First-principles data

C10H5FN2 (#2), under an applied pressure of 1.5 GPa | r2SCAN+D3(BJ) | lattice constant a 6.590 Å | density 1.592 g/cm³ | mean distance to the nearest neighbour 1.160 Å | shortest distance from C to its first shell of neighbours 1.078 Å | longest distance from C to its first shell of neighbours 1.429 Å | change in volume -9.025 % [lab value: C10H5FN2 (P-1): a = 6.954, b = 7.366, c = 9.149 Å (single crystal, 293 K, single-crystal X-ray diffraction, on the paper's own axes)]